According to r2SCAN meta-GGA, cubic MgRh2Sb (Fm-3m) has a saturation magnetisation μ_0M_s of 0.15 T and a spin polarisation at the Fermi level of 2 %.
According to HISS, tetragonal Zn5S2SeTe2(100) (I-4m2) (4.0 Å film) (remark: doubtful: it includes the strain energy of another functional's geometry) has a γ_surf of 0.29 J/m^2.
At the PET-MAD-S 1.6 (machine-learned potential) level, CuAu-ordered silver indium diselenide shows a lowest optical-branch frequency at the BZ center (negative for an imaginary mode) of 33.80 1/cm, an average lattice thermal conductivity at 300 K of 1.185 W/mK, an in-plane (⊥ c) lattice thermal conductivity at 300 K of 1.282 W/mK, a c-axis component of the lattice thermal conductivity tensor at 300 K of 0.989 W/mK and a mean phonon thermal conductivity κ_ph at 300 K, excluding phonon-isotope scattering of 1.188 W/mK. When AgInSe2 (I-42d) is measured, the thermal conductivity is 0.99 W/(m K) (polycrystal, 300 K). When AgInSe2 (chalcopyrite, I-42d) is measured, the thermal conductivity is 3 W/(m K) (300 K).
According to r2SCAN meta-GGA, CaB2C (P42/mbc) has an abs. cross section per particle volume (small sphere in water, 400–700 nm) of 25 μm²/μm³ and an abs. cross section per particle volume (small sphere in water, 700–1350 nm) of 13 μm²/μm³.
At the r2SCAN + spin-orbit coupling level, rhombohedral Y3Mg2VS8 (R-3m) shows a m_orb(V) for M ∥ [110] of -0.035 μB.
According to r2SCAN+rVV10, tetragonal PdGe4 (P4/nbm) has a lightness in the CIE L*a*b* color space of 86, a CIELAB a* of 0.00, a b* of -1 and a C* value in CIELAB color space of 1.
At the r2SCAN + spin-orbit coupling level, CaCoAs2 (P4/nmm) shows a m_orb(Co) for M ∥ [1 −1 0] of 0.059 μB.
According to MACE-MPA-0 (machine-learned potential), hexagonal Fe3Al2Pb (P-6m2) has a lowest optical-branch frequency at the BZ center (negative for an imaginary mode) of 101.0 1/cm.